1. O4PdU (space group I4/mmm, #139): r²SCAN+rVV10 ΔEf -2.23 eV atom⁻¹
2. dichlorine tetroxide (space group P21, #4): rev-vdW-DF2 ΔEf 0.15 eV atom⁻¹
3. Co3Fe2NiSi2 (space group P-4m2, #115): r²SCAN ΔEf -0.35 eV atom⁻¹
4. ErPtSb (space group F-43m): r²SCAN+rVV10 ΔEf -1.36 eV atom⁻¹
5. Na2S (space group Pmm2): r²SCAN ΔEf -1.18 eV atom⁻¹; vs lab value: Na2S (Fm-3m): formation enthalpy = -365 kJ/mol (298 K, thermochemical tables)
6. magnesium aluminate spinel: r²SCAN ΔEf -3.25 eV atom⁻¹; vs lab value: formation enthalpy = -2300.3 kJ/mol (spinel, 298 K)
7. CsNiPO4 (space group Pna21): r²SCAN+U ΔEf -2.17 eV atom⁻¹
8. Au3Cs (space group P6/mmm, #191): PBE ΔEf -0.25 eV atom⁻¹
9. Ru2Sb2Sr (space group I4/mmm, #139): r²SCAN ΔEf -0.51 eV atom⁻¹
10. Cu3S4 (space group P-4, #81): PBE ΔEf -0.10 eV atom⁻¹
11. dihafnium silicide (space group I4/mcm, #140): PBE ΔEf -0.81 eV atom⁻¹; vs lab value: formation enthalpy = -190 kJ/mol (298 K)
12. SrCaRhH6 (space group F-43m): PBEsol ΔEf -0.62 eV atom⁻¹
13. GaHg3 (space group Pm-3m, #221): r²SCAN ΔEf 0.11 eV atom⁻¹
14. BiScTe3 (space group R3m, #160): rev-vdW-DF2 ΔEf -0.71 eV atom⁻¹
15. AgAt4Cs2Fr (space group I-4m2, #119): r²SCAN+rVV10 ΔEf -1.22 eV atom⁻¹
16. HgMgNa2Sb2 (space group P-4m2, #115): r²SCAN ΔEf -0.43 eV atom⁻¹